{"formula": "cubic Ta2VRu", "sg": "Fm-3m, #225", "xc": "r²SCAN", "mean local plus induced spin moment per V atom [Bohr magnetons]": 0.84}
{"formula": "rhombohedral SrCu2Ag", "sg": "R3m, #160", "xc": "r²SCAN", "R at λ = 450 nm [%]": 52, "R at λ = 550 nm [%]": 57, "R at λ = 633 nm [%]": 65, "R at λ = 650 nm [%]": 67}
{"formula": "orthorhombic C6H7ClO3", "sg": "Pnma, #62", "xc": "r2SCAN+rVV10", "main component Vzz of the EFG tensor at Cl [×10²¹ V/m²]": 6.32, "quadrupole asymmetry parameter for chlorine": 0.36, "magnitude of e²qQ/h at the Cl site [MHz]": 12.5, "highest nuclear quadrupole resonance frequency of chlorine [MHz]": 6.38}
{"formula": "orthorhombic La5B4N9", "sg": "Pbcm, #57", "xc": "r2SCAN+SOC", "undoped Seebeck coefficient at 900 K [μV/K]": -421}
{"formula": "NiAs-type TiSe", "sg": "P63/mmc", "expt.": "volume = 17.06 Å³/atom (diffraction)", "xc": "GGA-PBEsol", "volume per atom [Å3/atom]": 16}
{"formula": "rhombohedral KNiAsO4", "sg": "R-3, #148", "case": "calculated at 600 K", "xc": "r2SCAN+U", "median speed of heat-carrying phonons along the highest-κ direction [km s⁻¹]": 2.4, "median phonon lifetime (heat-carrying modes, κ_max direction) [ps]": 7.2}
{"formula": "tetragonal MnPt4", "sg": "I4/m, #87", "xc": "r²SCAN", "E_f [eV atom⁻¹]": -0.4}
{"formula": "Heusler Co2FeGe", "sg": "Fm-3m, #225", "expt.": "a = 5.743 Å", "xc": "revTPSS", "a [Å]": 5.660}
{"formula": "In2PSb", "sg": "Cm", "xc": "GW (G₀W₀@HSE06)", "theoretical energy gap [eV]": 0.6}
{"formula": "hexagonal Ba2Au12Al7", "sg": "P-6, #174", "xc": "r²SCAN", "worst-axis resistivity scaling figure of merit ρ0 × λ [×10⁻¹⁶ Ω m²]": 32.7}
{"formula": "monoclinic BiPCl", "sg": "C2/m, #12", "xc": "r2SCAN+rVV10", "monolayer E_vac − E_VBM [eV]": 5.59, "monolayer electron affinity χ [eV]": 4.74, "overall nucleus-to-nucleus thickness of the 2D sheet [Å]": 5.55, "basal spacing of the crystal [Å]": 7.99, "d_min (interlayer, atom to atom) [Å]": 3.39}
{"formula": "monoclinic LiCaPuF8", "sg": "C2, #5", "xc": "r2SCAN+U", "nearest-neighbour bond length d(Li–F) [Å]": 1.98, "nearest-neighbour bond length d(Pu–F) [Å]": 2.11, "nearest-neighbour bond length d(Ca–F) [Å]": 2.28}
{"formula": "cubic TaFeIrZn", "sg": "F-43m, #216", "xc": "r2SCAN+rVV10", "E_f [eV atom⁻¹]": -0.3}
{"formula": "CsTaS4", "sg": "Cc", "xc": "derived from DFT (r2SCAN)", "band gap of the r2SCAN starting point for G0W0 [eV]": 1.46}
{"formula": "CuMoO4-III", "sg": "P-1, #2", "xc": "r²SCAN", "elastic constant C44 [GPa]": 72.4, "elastic constant C55 [GPa]": 62.1, "elastic constant C66 [GPa]": 70.2, "elastic constant C14 [GPa]": -4.8, "elastic constant C15 [GPa]": -58.4, "elastic constant C16 [GPa]": -33.3}
{"formula": "monoclinic CdZrSi2O7", "sg": "C2, #5", "case": "uniaxial [100] strain of -4.5%, laterally clamped", "xc": "GW (G₀W₀@HSE06)", "theoretical lowest direct bandgap [eV]": 6.772}
{"formula": "trigonal PtAgB2F8", "sg": "P-3m1, #164", "xc": "SevenNet-l3i5 (machine-learned potential)", "remark": "without LO-TO splitting", "top zone-centre optical mode [cm^-1]": 1006}
{"formula": "CaPb2O2Br2", "sg": "C2/m", "xc": "r2SCAN+rVV10", "B/G": 1.95, "P-wave velocity VP [km s⁻¹]": 2.79, "vt [km s⁻¹]": 1.54, "average sound velocity [km s⁻¹]": 1.72, "T_Debye [K]": 178, "minimum lattice thermal conductivity κ_min [W/(m·K)]": 0.39}
{"formula": "rhombohedral Pb4GeSe3Te2", "sg": "R-3m, #166", "xc": "PET-OMat-S (machine-learned potential)", "C44 [GPa]": 36.04, "Poisson's ratio from the Hill-averaged bulk and shear moduli": 0.280, "longitudinal sound velocity vl (polycrystalline) [km s⁻¹]": 3.091, "S-wave velocity of the polycrystalline material [km s⁻¹]": 1.710, "Debye temperature ΘD from the average sound velocity [K]": 181.5}
{"formula": "tetragonal LaCuAsP", "sg": "I4/mmm, #139", "xc": "r²SCAN", "reflectance trough wavelength [nm]": 510, "dip reflectivity R_dip [%]": 39}
{"formula": "monoclinic Cs2Rb3TlF6", "sg": "C2/m, #12", "xc": "r²SCAN", "main component Vzz of the EFG tensor at Cs [×10²¹ V/m²]": 2.26, "quadrupole asymmetry parameter for cesium": 0.90, "magnitude of e²qQ/h at the Cs site [MHz]": 0.187, "highest nuclear quadrupole resonance frequency of cesium [MHz]": 0.037, "main component Vzz of the EFG tensor at Tl [×10²¹ V/m²]": 2.43, "quadrupole asymmetry parameter for thallium": 0.90}
{"formula": "monoclinic Tl2SnCl4F2", "sg": "C2/m, #12", "xc": "r2SCAN+rVV10", "nearest-neighbour bond length d(Sn–F) [Å]": 1.98, "nearest-neighbour bond length d(Sn–Cl) [Å]": 2.43, "nearest-neighbour bond length d(Tl–F) [Å]": 2.93}
{"formula": "cubic FeIr2Ge", "sg": "Fm-3m, #225", "xc": "PBEsol+DMFT", "largest long-lived d-shell local moment in the paramagnetic state [Bohr magnetons]": 2.743, "max. instantaneous d moment [Bohr magnetons]": 2.886}
{"formula": "orthorhombic BaYCuTe2Se", "sg": "Cmcm, #63", "xc": "r2SCAN+rVV10", "highest phonon frequency ω_max [cm^-1]": 214, "highest LO phonon frequency at Γ [cm^-1]": 214, "mean vibrational frequency [cm^-1]": 111, "equivalent Debye temperature for the first phonon frequency moment [K]": 212, "maximum phonon gap width Δω_max [cm^-1]": 0, "zero-point energy correction [meV atom⁻¹]": 20.6}
{"formula": "trigonal ZrTi2SnS8", "sg": "P3m1, #156", "xc": "rVV10", "E_f [eV atom⁻¹]": -1.2}
{"formula": "monoclinic InAtBr", "sg": "Cm, #8", "xc": "r2SCAN+rVV10 shifted to the HSE06 gap", "threshold energy for direct absorption of 1 per micrometer [eV]": 3.07, "theoretical absorption onset relative to the band gap [eV]": 0.36, "threshold energy for direct absorption of 10 per micrometer [eV]": 3.20, "optical absorption coefficient for vertical transitions at a wavelength of 589 nm [per μm]": 0.00, "ideal PCE at 0.5 μm absorber thickness (direct transitions only) [%]": 3.2}
{"formula": "ZrTa5", "sg": "Cmmm", "xc": "r²SCAN", "unscreened plasma frequency [eV]": 6.42, "RMS Fermi velocity [×10⁵ m/s]": 4.56, "ρ0λ product [×10⁻¹⁶ Ω m²]": 5.89, "smallest intraband plasma frequency [eV]": 5.63, "largest principal value of ωp [eV]": 7.46, "product of resistivity and electron mean free path along the most favourable axis [×10⁻¹⁶ Ω m²]": 4.33}
{"formula": "monoclinic CH4Co2O7P2", "sg": "C2/c, #15", "xc": "r2SCAN+rVV10", "magnetic moment [Bohr magnetons per atom]": 0.0}
{"formula": "double perovskite NaSm2IrO6", "xc": "r²SCAN", "nearest-neighbour bond length d(Ir–O) [Å]": 1.94, "nearest-neighbour bond length d(Na–O) [Å]": 2.23, "nearest-neighbour bond length d(Sm–O) [Å]": 2.29}
{"formula": "tetragonal RuIr5", "sg": "P4/mmm, #123", "xc": "r²SCAN", "Fermi-level DOS projected onto Ru 4d orbitals (per eV per Ru atom)": 0.97, "Fermi-level DOS projected onto Ir 5d orbitals (per eV per Ir atom)": 0.79}
{"formula": "IrPt gate on a-HfO2", "xc": "r²SCAN", "remark": "a learned potential made the glass", "vacuum work function of the electrode cleaved from the insulator [eV]": 5.28, "work of separation with slabs frozen at the interface geometry [J/m2]": 1.60}
{"formula": "Rb2InSb2", "sg": "C2/m", "xc": "r2SCAN+rVV10", "DOS(EF) (with SOC) [per eV per atom]": 0.25}